DFT results

Task: estimate the r²SCAN result for the Ta-Co-Al compound Ta₄CoAl (P4/mcc).
Answer: Co quadrupolar coupling magnitude 29.9 MHz, frequency of the uppermost Co NQR line 6.40 MHz, Vzz(Al) 0.71 ×10²¹ V/m², Al-site field-gradient asymmetry parameter 0.00, Al quadrupolar coupling magnitude 2.53 MHz and frequency of the uppermost Al NQR line 0.759 MHz

Task: estimate the r2SCAN with HSE06 band edges result for H in an interstitial position in Ge(SeO₃)₂ (P2₁/c).
Answer: ZPL energy for hole capture by the 0 charge state 3.21 eV, reorganization energy for hole capture by the q = 0 defect 1.59 eV, peak photon energy emitted if hole capture by the 0 charge state is radiative 1.63 eV and full width at half maximum of the emission band at 300 K for hole capture at charge 0 0.76 eV

Q: What does r²SCAN give for the Cr-Pt compound Cr₆Pt (C2/m)?
A: The atomic volume is 13.4 Å3/atom.

Task: estimate the SevenNet-0+D3(BJ) (machine-learned potential) result for Mg2Hg3Zn2Te7 (R3m) (-0.75% biaxial strain in the (10-10) plane).
Answer: atomic volume 32.2 Å3/atom

Task: estimate the r2SCAN+rVV10 result for a cubic Mg₂Sn(110)/β-ZrMo₂O₈(001) stack.
Answer: separation work 1.72 J/m^2, smallest cross-interface atomic separation 1.89 Å and interface dipole barrier -1.29 eV

Q: What does HSE give for a (100)-oriented Lu₂CdS₄ thiospinel surface (terminated by half a plane of Cd, with 2 S beneath, from the bulk band edges)?
A: The surface electron affinity χ is 4.26 eV.

Task: estimate the r²SCAN result for Nb₂Se₉ (niobium selenide) (P1̄).
Answer: rms displacement of Se along one axis at 0 K 4.7 pm, rms displacement of Se along one axis at 300 K 13.6 pm, rms displacement of Nb along one axis at 0 K 3.6 pm and rms displacement of Nb along one axis at 300 K 10.7 pm

Q: What does r²SCAN give for a (101̄0)-oriented hcp erbium surface (Er-terminated, with Er beneath)?
A: The directionally averaged tensile surface stress is 0.7 N/m.

Q: What does r2SCAN+SOC give for free carriers (electrons) in ZnAuF₅ (zinc gold fluoride) (P1̄)?
A: The absolute Seebeck coefficient S(T = 900 K) at doping level N = 1e+18 cm⁻³ is -814 μV K⁻¹, the absolute Seebeck coefficient S(T = 900 K) at doping level N = 1e+19 cm⁻³ is -615 μV K⁻¹, the absolute Seebeck coefficient S(T = 900 K) at doping level N = 1e+20 cm⁻³ is -417 μV K⁻¹ and the absolute Seebeck coefficient S(T = 900 K) at doping level N = 1e+21 cm⁻³ is -220 μV K⁻¹.

Task: estimate the r²SCAN result for shandite-type Ni₃Sn₂S₂ (R3̄m).
Answer: Ni-3d N(EF) per eV per Ni atom 0.50, Sn-5s N(EF) per eV per Sn atom 0.16, Sn-5p N(EF) per eV per Sn atom 0.15 and S-3p N(EF) per eV per S atom 0.27

Task: estimate the r2SCAN+SOC result for holes in AgHg₂InTe₄ (silver mercury indium telluride) (I4̄2m) (remark: The undoped crystal's own electrons and holes change the coefficient by 10 μV/K or more up to 10¹⁹ per cm³ at 300 K, up to 10¹⁹ at 600 K and up to 10²⁰ at 900 K, and the second set's often at heavier doping and lower temperature too. Those values, of which some even have their sign reversed, hang on the gap, and on giving electrons and holes the same relaxation time. r2SCAN usually makes a gap too narrow. HSE06 gives these bands a gap of 0.25 eV).
Answer: (S²σ/τ)_max at T = 300 K 4.3 ×10¹⁰ W/(m K² s), (S²σ/τ)_max at T = 600 K 14 ×10¹⁰ W/(m K² s) and (S²σ/τ)_max at T = 900 K 30 ×10¹⁰ W/(m K² s)

Q: What does r2SCAN+U give for a (110)-oriented surface of Sr₂AlMoO₆ (strontium aluminum molybdenum oxide) (I4/mmm) (terminated by half a plane of Sr₂O₂, with AlMoO₄ and Sr₂O₂ beneath, from the bulk band edges)?
A: The surface ionisation energy is 2.44 eV.

Task: estimate the r2SCAN+rVV10 result for monolayer ZrS3 on TaS2.
Answer: unrelaxed work of separation W_sep 0.280 J/m^2, height of the monolayer above the substrate surface 3.30 Å, contact work function 6.11 eV and vacuum level with the sheet relative to that without it -0.152 eV

Task: estimate the r²SCAN result for delta-Ni₂Al₃ (remark: without LO-TO splitting).
Answer: highest phonon wavenumber at q = 0 (without LO–TO splitting) 388 1/cm

Q: What does r2SCAN+U give for Mg₃MnVO₅ (magnesium manganese vanadium oxide) (Cm)?
A: The site magnetic moment (max.) is 4.20 Bohr magnetons, the magnetization is 0.00 T and the E(lowest non-FM order) − E(FM) is -130 meV per magnetic atom.

Q: What does r2SCAN+rVV10 and r2SCAN give for alpha-tin selenide (Pnma)?
A: The Fröhlich α (electrons) is 0.411, the electron-polaron binding energy Eb is 9.0 meV, the polaronic electron mass is 0.24 m₀, the Fröhlich coupling constant α for holes is 0.500, the Eb (hole polaron) is 11 meV and the polaron-renormalized hole effective mass is 0.35 m₀.

Q: What does HSE give for ZrPtGe (zirconium platinum germanide) (Pnma)?
A: The atomic volume is 17.0 Å3/atom.
In the lab, it shows a volume of 16.91 Å³/atom (295 K, diffraction).

Q: What does r²SCAN give for magnesium niobate (P2₁/c)?
A: The rms displacement u_rms of Mg along [100] at T = 298 K is 0.063 Å, the rms displacement of Mg along the b axis at 298 K is 0.101 Å, the rms displacement of Mg along c at 298 K is 0.073 Å, the rms displacement u_rms of Nb along [100] at T = 298 K is 0.063 Å, the rms displacement of Nb along the b axis at 298 K is 0.070 Å and the rms displacement of Nb along c at 298 K is 0.063 Å.

Task: estimate the HSE result for the Ta-Cu compound TaCu (P4/nmm).
Answer: mean density of states in a window of roughly ±0.2 eV centred on EF 0.704 states/eV per atom and average electron speed at the Fermi level 4.208 10⁵ m/s

Task: estimate the PET-OMat-S (machine-learned potential) result for Pb₂SnSTe₂ (P3m1) (-1.6% isotropic strain within the (0001) plane).
Answer: atomic volume 31.4 Å3/atom

Task: estimate the r2SCAN+U+rVV10 result for C4H4Mn3O10P2 (P-1).
Answer: Bader partial charge averaged over Mn sites 1.61 e, Bader partial charge averaged over H sites 0.10 e, Bader partial charge averaged over C sites 0.52 e, Bader partial charge averaged over P sites 3.66 e and Bader partial charge averaged over O sites -1.46 e

Task: estimate the r²SCAN result for SrAl₂SiO₃N₂ (P2₁2₁2₁).
Answer: C11 219 GPa, C12 86.8 GPa, C13 65.2 GPa, C22 257 GPa, C23 95.0 GPa and C33 183 GPa

Q: What does r²SCAN give for V₃Ni₄Si₄ (vanadium nickel silicide) (Immm)?
A: The unscreened plasma frequency is 1.57 eV, the root mean square (RMS) electron velocity on the Fermi surface is 1.74 ×10⁵ m/s, the ρ0λ product is 36.1 ×10⁻¹⁶ Ω m², the plasma frequency along the direction where it is lowest is 1.07 eV, the Drude plasma energy (maximum over directions) is 1.95 eV and the product of resistivity and electron mean free path along the most favourable axis is 23.1 ×10⁻¹⁶ Ω m².

Task: estimate the r2SCAN+SOC result for electrons in CuNb3O8 (P21/c) (remark: The undoped crystal's own electrons and holes change the coefficient by 10 μV/K or more up to 10¹⁸ per cm³ at 600 K and up to 10²⁰ at 900 K, and the second set's often at heavier doping and lower temperature too. Those values hang on the gap, and on giving electrons and holes the same relaxation time. r2SCAN usually makes a gap too narrow. HSE06 gives these bands a gap of 1.76 eV; The electrons are so heavy that they may hop rather than move in bands, which the calculation assumes).
Answer: absolute Seebeck coefficient S(T = 900 K) at doping level N = 1e+18 cm⁻³ -203 μV K⁻¹, absolute Seebeck coefficient S(T = 900 K) at doping level N = 1e+19 cm⁻³ -307 μV K⁻¹, absolute Seebeck coefficient S(T = 900 K) at doping level N = 1e+20 cm⁻³ -406 μV K⁻¹ and absolute Seebeck coefficient S(T = 900 K) at doping level N = 1e+21 cm⁻³ -224 μV K⁻¹